{"compound": "hexagonal close-packed Al(0001)", "system": "t_film = 7.0 Å", "method": "MS2", "calculated VBM–CBM gap [eV]": 0.00, "measured": "bulk Al (phase not stated): band gap = 0 eV (a metal, no gap)"}
{"compound": "WSeTe", "system": "sheet, two monolayers stacked with a 180° twist, selenium over hollow sites", "method": "HSE06@PBE", "calculated direct band gap [eV]": 1.459}
{"compound": "NaCl-type CaSe", "method": "GW (G₀W₀@PBE)", "calculated VBM–CBM gap [eV]": 3.58, "measured": "band gap = 3.85 eV"}
{"compound": "Hf2CN", "space_group": "P4/mmm, no. 123", "method": "r2SCAN", "density of electronic states g(E) within roughly 0.2 eV on either side of the Fermi level [states/eV per atom]": 0.207, "mean magnitude of the group velocity on the Fermi surface [10⁵ m/s]": 9.523}